{"formula": "palladium selenide (Pd3Se2)", "sg": "Cmcm", "xc": "PBEsol+DMFT", "electronic specific heat coefficient Cel/T [mJ/(mol K²)]": 7.490}
{"formula": "hafnium manganese germanide (Hf2Mn3Ge)", "sg": "P6_3/mmc", "xc": "PBEsol+DMFT", "electronic specific heat coefficient Cel/T [mJ/(mol K²)]": 28.026}
{"formula": "ScRuPtSn", "sg": "I-4m2", "case": "(100) surface, 4.3 Å film", "xc": "PBEsol+DMFT", "electronic specific heat coefficient Cel/T [mJ/(mol K²)]": 3.428}
{"formula": "hafnium zirconium titanium oxide (Hf4ZrTi3O4)", "sg": "Cm", "case": "+1.6% equibiaxial strain in (010), other strain components zero", "xc": "PBEsol+DMFT", "electronic specific heat coefficient Cel/T [mJ/(mol K²)]": 9.24}
{"formula": "Ru-Ir-Co compound Ru3Ir2Co", "sg": "P-3m1", "xc": "PBEsol+DMFT", "electronic specific heat coefficient Cel/T [mJ/(mol K²)]": 24.408}
{"formula": "hafnium iron arsenide (Hf6FeAs2)", "sg": "P-62m", "xc": "PBEsol+DMFT", "electronic specific heat coefficient Cel/T [mJ/(mol K²)]": 20.475}
{"formula": "Ru-Rh-Al compound Ru2RhAl3", "sg": "Cmmm", "xc": "PBEsol+DMFT", "electronic specific heat coefficient Cel/T [mJ/(mol K²)]": 9.942}
{"formula": "LiCa2RuO6", "sg": "I4/m", "xc": "PBEsol+DMFT", "electronic specific heat coefficient Cel/T [mJ/(mol K²)]": 21.37}
{"formula": "Nb2CdCl6", "sg": "C2/m", "xc": "PBEsol+DMFT", "electronic specific heat coefficient Cel/T [mJ/(mol K²)]": 6.021}
{"formula": "vanadium silver sulfide (V4AgS8)", "sg": "I-4m2", "xc": "PBEsol+DMFT", "electronic specific heat coefficient Cel/T [mJ/(mol K²)]": 58.49}
{"formula": "Mn3Si", "sg": "Pm-3n", "case": "at 8 GPa", "xc": "PBEsol+DMFT", "electronic specific heat coefficient Cel/T [mJ/(mol K²)]": 30.104, "experiment": "Mn3Si (Fm-3m): Sommerfeld coefficient = 68.8 mJ/(mol K²) (roughly, at low temperatures, from the heat capacity, on a polycrystal)"}
{"formula": "niobium telluride (Nb5Te4)", "sg": "I4/m", "case": "(101) face, 6.8 Å thin film", "xc": "PBEsol+DMFT", "electronic specific heat coefficient Cel/T [mJ/(mol K²)]": 14.598}
{"formula": "Ru-Ni compound RuNi4", "sg": "R-3m", "xc": "PBEsol+DMFT", "electronic specific heat coefficient Cel/T [mJ/(mol K²)]": 45.555}
{"formula": "Ru-Cu-Ga compound Ru4CuGa5", "sg": "P4/mmm", "xc": "PBEsol+DMFT", "electronic specific heat coefficient Cel/T [mJ/(mol K²)]": 21.74}
{"formula": "Ni9Ga2Ge", "sg": "P-3m1", "xc": "PBEsol+DMFT", "electronic specific heat coefficient Cel/T [mJ/(mol K²)]": 58.01}
{"formula": "Nb2Ta2CN3", "sg": "Pm", "xc": "PBEsol+DMFT", "electronic specific heat coefficient Cel/T [mJ/(mol K²)]": 8.552}
{"formula": "Co-Ni-Pt compound Co4NiPt3", "sg": "Cm", "case": "using the Co4PdPt3 cell parameters", "xc": "PBEsol+DMFT", "electronic specific heat coefficient Cel/T [mJ/(mol K²)]": 165.04}
{"formula": "CuNi4AlP", "sg": "P4/mmm", "xc": "PBEsol+DMFT", "electronic specific heat coefficient Cel/T [mJ/(mol K²)]": 9.576}
{"formula": "Heusler Ni2CuSn", "case": "biaxially strained by -2% in the (111) plane", "xc": "PBEsol+DMFT", "electronic specific heat coefficient Cel/T [mJ/(mol K²)]": 5.540}
{"formula": "ruthenium chromium phosphide (RuCrP2)", "sg": "Pmc2_1", "xc": "PBEsol+DMFT", "electronic specific heat coefficient Cel/T [mJ/(mol K²)]": 9.408}
{"formula": "YCoNi3Sn6", "sg": "Cm", "case": "-2% biaxial strain in the (001) plane", "xc": "PBEsol+DMFT", "electronic specific heat coefficient Cel/T [mJ/(mol K²)]": 18.34}
{"formula": "MoCoNi2", "sg": "P4/mmm", "xc": "PBEsol+DMFT", "electronic specific heat coefficient Cel/T [mJ/(mol K²)]": 19.684}
{"formula": "CoSn2 (cobalt distannide)", "sg": "Fm-3m", "xc": "PBEsol+DMFT", "electronic specific heat coefficient Cel/T [mJ/(mol K²)]": 4.632}
{"formula": "beta-W-type Nb3In", "case": "at 12 GPa", "xc": "PBEsol+DMFT", "electronic specific heat coefficient Cel/T [mJ/(mol K²)]": 19.440}